DFT results

When rock-salt NaCl [Fm-3m] is calculated with r2SCAN+rVV10, the magnetic moment per atom is 0.00 μB per atom.
When Cd2MgS3 [P3m1] is calculated with PBEsol, the ρ is 3.976 g/cm3, the mean NN distance is 2.484 angstrom, the unit-cell edge length a is 4.086 angstrom, the cell parameter along the c axis is 9.974 angstrom and the ⟨d⟩ from the Mg site to its 4 NNs is 2.462 angstrom.
We ran r2SCAN+rVV10 on KMn2PTe [I4mm] and found that its volume per atom is 24.8 Å³/atom.
We ran r²SCAN on NaBrO3 [P213] and found that its volume per atom is 14.8 Å³/atom. Experiment gives it a volume of 15.09 Å³/atom (diffraction).
We ran PBEsol on alpha-Ga2O3 (+3% biaxial strain in the (0001) plane, other dimensions held) and found that its average electron effective mass is 0.19 mₑ. Experiment gives Ga2O3 (alpha (corundum, rhombohedral), R-3c) an electron mass of 0.316 m_e (film, along c, infrared ellipsometry).
When CsAgBr2 [Cmcm] is calculated with r2SCAN+rVV10, the ρ is 5.02 g/cm3 and the decomposition energy (negative if stable) is -5 meV per atom.
We ran HSE06 on the point defect Va(P)[0] (site 2 of 3) in a sheet of As4P3Br3 (30-atom cell) (remark: doubtful) and found that its valence band maximum below the vacuum level is 5.40 eV.
When NaCrTe [P4/nmm] is calculated with r²SCAN, the ρ is 4.56 g/cm3, the decomposition energy (negative if stable) is 123 meV per atom and the cohesive energy (E_coh) is 2.87 eV atom⁻¹.
When Li3AgCl4 [Pm-3m] is calculated with PBEsol, the ρ is 3.116 g/cm3, the mean NN distance is 2.622 angstrom, the unit-cell edge length a is 5.243 angstrom, the average distance from Ag to its 6 nearest neighbors is 2.622 angstrom and the average distance from Li to its 6 nearest neighbors is 2.622 angstrom.
When Ru3Ga4 [P-1] is calculated with r²SCAN, the density of states N(E) averaged over approximately EF ± 0.4 eV is 0.668 states/eV per atom.
We ran r2SCAN+rVV10 on 4H-Ge and found that its ρ is 5.34 g/cm3, its decomposition energy (negative if stable) is 8 meV per atom and its cohesive energy (E_coh) is 4.05 eV atom⁻¹. In experiments on Ge (diamond cubic, Fd-3m), the density is 5.323 g/cm³ (293 K). In experiments on Ge (diamond, Fd-3m), the cohesive energy is 3.85 eV per atom (0 K).
When Mn2(SO4)(OH)2 [C2/c] is calculated with r2SCAN+U+rVV10, the volume per atom is 10.5 Å³/atom. In experiments on Mn2(SO4)(OH)2 (C2/c), the volume is 10.66 Å³/atom (diffraction).
When TiPt2 [I4/mmm] is calculated with r²SCAN, the ρ is 15.57 g/cm3, the cohesive energy (E_coh) is 6.25 eV atom⁻¹ and the density of states at the Fermi level is 0.63 per eV per atom.
We ran PBEsol on TaAgCuAl [P4mm] and found that its ρ is 10.54 g/cm3, its mean NN distance is 2.632 angstrom, its unit-cell edge length a is 2.849 angstrom, its cell parameter along the c axis is 7.365 angstrom and its ⟨d⟩ from the Ta site to its 12 NNs is 2.857 angstrom.
We ran r²SCAN on CsPdO2 [Cmcm] and found that its formation enthalpy is -0.96 eV atom⁻¹.
We ran r2SCAN+rVV10 on BaPd2Bi2 [P4/nmm] and found that its bandwidth of hyperbolic dispersion is 0.00 eV, its chroma C* is 20, its L* is 68, its a* is 20, its b* color value (+ yellow, − blue) is 5 and its minimum plasma frequency over polarization directions is 1.79 eV.